Computed values

K3Tl2AuO2Te [P-4m2, no. 115] by r2SCAN => calculated smallest direct gap 0.875 eV
K2HfH6 [P-62m, no. 189], (0001) plane strained biaxially by +1% by N12-SX => calculated smallest direct gap 5.340 eV
Mg4Sn3GeAs8 [P1], +1% uniaxial strain along [001] by vdW-DF-cx => calculated smallest direct gap 0.641 eV
In2PSb (100) [C2, no. 5], 17.5 Å thick film by r2SCAN => calculated smallest direct gap 0.873 eV
Na2InGaH4 [Amm2, no. 38], [001] axis strained uniaxially by +2.4% by r2SCAN => calculated smallest direct gap 1.113 eV
C18H12Br4 [P-1, no. 2] by r2SCAN+rVV10 => calculated smallest direct gap 1.419 eV
ScAlN2 [P4/mmm], -2.4% biaxial strain in the (001) plane by SCAN => calculated smallest direct gap 1.016 eV
Sr2PtNiO6 [R-3], (11-20) surface, 11.1 Å film by HSE06 => calculated smallest direct gap 0.800 eV
KNa2SbO4 [I-42m] by PBEsol => calculated smallest direct gap 2.781 eV
Ca2SnTe3 (11-20) [P-3m1, no. 164], 4.5 Å thick film by GW (G0W0@r2SCAN) => calculated smallest direct gap 3.937 eV
ScInN2 [C2/m, no. 12], [001] axis strained uniaxially by -1.2% by HSE06 => calculated smallest direct gap 2.521 eV
Zn3S2Se [R3m], +4.5% biaxial strain in the (0001) plane by HSE06 => calculated smallest direct gap 2.644 eV
GeSi5 [R32] by HSE06 => calculated smallest direct gap 1.521 eV
Ga6AlP3As4 [Imm2, no. 44] by HSE06 => calculated smallest direct gap 2.064 eV
CsRbH4P2 [Pm, no. 6] by HSE06 => calculated smallest direct gap 2.912 eV, orientationally averaged effective hole mass (harmonic average) 0.789 mₑ
InP, (110) plane strained biaxially by -2% by PBEsol => calculated smallest direct gap 0.582 eV; vs experiment: unstrained InP (zincblende, F-43m): band gap 1.41 eV (0 K)
CaMgMo2N6 [P1, no. 1], (010) plane strained biaxially by +1% by PBEsol (remark: doubtful: it relaxed to a cell whose proportions differ from the given one's by over 8%) => calculated smallest direct gap 0.387 eV
Mg2STe [R3m, no. 160] by DSH => calculated smallest direct gap 2.866 eV
NaY2AgSe4 [P2/m, no. 10], pressurized to 3 GPa by WC => calculated smallest direct gap 1.800 eV
ZnSnSSe [P63mc] by r2SCAN+SOC => calculated smallest direct gap 1.145 eV
Ruddlesden-Popper Sr2TiO4 [I4/mmm, no. 139], (110) plane strained biaxially by +1.5% by LAK => calculated smallest direct gap 2.764 eV
NaGaSSe [I212121] by PBEsol => calculated smallest direct gap 2.152 eV
SrPb4Se4S [Immm, no. 71] by HSE06 => calculated smallest direct gap 1.410 eV
SnHgSe2, sheet, two layers, parallel, Se over Se by HSE06+D3(BJ) => calculated smallest direct gap 0.351 eV
InAl3AsP3 [Amm2, no. 38] by HSE06 => calculated smallest direct gap 1.824 eV
Sr2NiPdSe4 [C2/m] by GW (G0W0@r2SCAN) => calculated smallest direct gap 0.484 eV
SiP [P-3m1, no. 164] by HSE12s => calculated smallest direct gap 2.597 eV; vs experiment: SiP (Cmc21): band gap 1.71 eV
Pb5CdTe6 [P-3m1, no. 164], pressurized to 2 GPa by PBE0-1/3 => calculated smallest direct gap 1.996 eV
Ge2Si (101) [I41/amd, no. 141], film thickness: 11.6 Å, termination: H by AM05 => calculated smallest direct gap 1.137 eV
C10H12Sb2O4 [P-1, no. 2] by HSE06+D3 => calculated smallest direct gap 4.479 eV
monoclinic HfO2 [P21/c, no. 14], pressurized to 6 GPa by DD-RSH-CAM => calculated smallest direct gap 6.953 eV; vs experiment: HfO2 (monoclinic, P21/c) at ambient pressure: smallest direct gap 5.61 eV (powder, 300 K, diffuse reflectance)
CaCdAsCl [R-3m, no. 166] by HSE06+D3(BJ) => calculated smallest direct gap 1.954 eV, orientationally averaged effective hole mass (harmonic average) 0.338 mₑ